DFT results

Crystal; Symmetry; System; experiment; Theory; Remark; Result
Ba₄Ga₂O₇; P2₁/c; V_Ba defect, site 4e at 0.25 0.55 0.79, in the growth that favours it most; -; r2SCAN with HSE06 band edges; -; defect formation enthalpy with the Fermi energy at midgap 0.36 eV
Pd₃FeZn₂; P4/mmm; on the lattice of Pd3FeCu2; -; HSEsol; -; total magnetic moment per atom 0.62 μB per atom
TiAu2Cd; Fm-3m; -; -; DFT-PBEsol; -; lowest Γ-point phonon frequency excluding acoustic modes (imaginary reported as negative) 87.59 cm^-1
NiIr₄Ga₅; P4/mmm; -; -; DFT-r2SCAN; metallic, and in good metals electrons carry most of the heat; "Pugh's ratio B/G 4.47; longitudinal elastic wave velocity (vl) 4.53 km s⁻¹; sound velocity vT (shear mode) 1.88 km s⁻¹; Debye sound velocity vD 2.13 km s⁻¹; Debye temperature TD 266 K; theoretical minimum κL 0.81 W/m·K"
BaZr(BO3)2; P21/m; -; BaZr(BO3)2 (R3c): volume 13.07 Å³/atom (diffraction); DFT-r2SCAN; -; V/N 12.2 Å^3/atom
Y₂TeSe₂; Immm; -; -; HSE06+D3; -; heat of formation -1.99 eV atom⁻¹
CsTl₄Cl₅; Immm; -; -; r2SCAN+rVV10; -; normalized first moment of the occupied Cl 3p projected density of states about the VBM -1.98 eV
Li₂MnN₂; P3̄m1; -; -; DFT-r2SCAN; -; "energy above hull (E_hull) 0.0 meV atom⁻¹; mass density 3.91 g/cm³"
Sm₂Rh₃Ge; R3̄m; -; -; DFT-r2SCAN; -; "occupation n_4p per Ge atom 2.8; occupied Ge 4p band center relative to the Fermi level -3.70 eV"
Ti₄VNi₃; P4/mmm; -; -; DFT-r2SCAN; -; "EFG Vzz (V) 4.41 ×10²¹ V/m²; electric field gradient asymmetry η at the vanadium nucleus 0.00; V NQCC (absolute value) 5.54 MHz; maximum vanadium nuclear quadrupole resonance (NQR) frequency 1.19 MHz"
C₁₄H₂₀CuF₁₂N₂O₂; P2/c; -; -; PBEsol+DMFT; -; "largest screened d-shell local moment in the paramagnetic phase 0.785 μ_B; largest instantaneous d-shell moment m_inst 0.901 μ_B"
Tl₅AuCl₄; I4/m; -; -; r2SCAN+rVV10 shifted to the HSE06 gap; -; "high-frequency dielectric constant 9.58; long-wavelength Δn 1.165; birefringence at a wavelength of 589 nm 2.373; direct absorption edge (α = 1 μm⁻¹) 0.97 eV; calculated E_onset − Eg 0.08 eV; direct absorption edge (α = 10 μm⁻¹) 1.03 eV"
InGaAl4N3P3; Cm; -; -; DFT-PBEsol; -; compression modulus 118 GPa
Ba₂PdAuAl₆; R3̄m; -; -; DFT-r2SCAN; -; "σ_abs/V for a small spherical nanoparticle in water at λ = 400–700 nm 13 μm²/μm³; σ_abs/V for a small spherical nanoparticle in water at λ = 700–1350 nm 4.1 μm²/μm³"
Cs₂ScCl₅; P4/mmm; -; -; DFT-PBEsol; -; "lowest Γ-point phonon frequency excluding acoustic modes (imaginary reported as negative) 39.02 cm^-1; mean clamped-ion dielectric constant 2.777; directionally averaged long-wavelength refractive index 1.666; optical birefringence (extraordinary minus ordinary) 0.063"
Cu2ZnGeTe4; I-4; at 300 K; -; r2SCAN+rVV10; -; "cubic anharmonic force as a percentage of the harmonic force at classical thermal displacements 21; four-phonon share of heat-carrying phonon scattering in per cent 16; coherences' conductivity κC as a percentage of total lattice thermal conductivity 1"
Au₄Al₂Sn; R3̄m; -; -; DFT-r2SCAN; -; "ε1 at 633 nm -27; Im(ε) at 633 nm 27"
IrSn₂; I4/mcm; -; IrSn2 (Fm-3m): band gap 0 eV (a metal, no gap); HSEsol+SOC; -; calculated bandgap energy 0.00 eV
La2AlSi; P21/m; -; -; DFT-PBEsol; -; Debye temperature (elastic) 238.7 K
vacancy-ordered double perovskite Cs₂ZrCl₆; -; electrons in the conduction band; -; r2SCAN + SOC; -; "(PF/τ)_max (300 K) 20 ×10¹⁰ W/(m K² s); (PF/τ)_max (600 K) 23 ×10¹⁰ W/(m K² s); (PF/τ)_max (900 K) 22 ×10¹⁰ W/(m K² s)"
WRh₂Pt; Ama2; -; -; DFT-r2SCAN; -; "L* value 83; CIELAB a* (+ red, − green) 1; b* value -3; C*ab 3"
2D heterostructure WTeSe/MoTe₂; -; -; -; r2SCAN+rVV10 with HSE06 band edges; -; Ec(WTeSe) - Ec(MoTe₂) -0.153 eV
Ba₆PtAs₂N; P2₁/c; -; -; r2SCAN+rVV10; -; net spin moment with SOC 0.98 μB per formula unit
(100) SrAgZn₂In surface; Imm2; 4.3 Å film; -; HISS; -; calculated bandgap energy 0.00 eV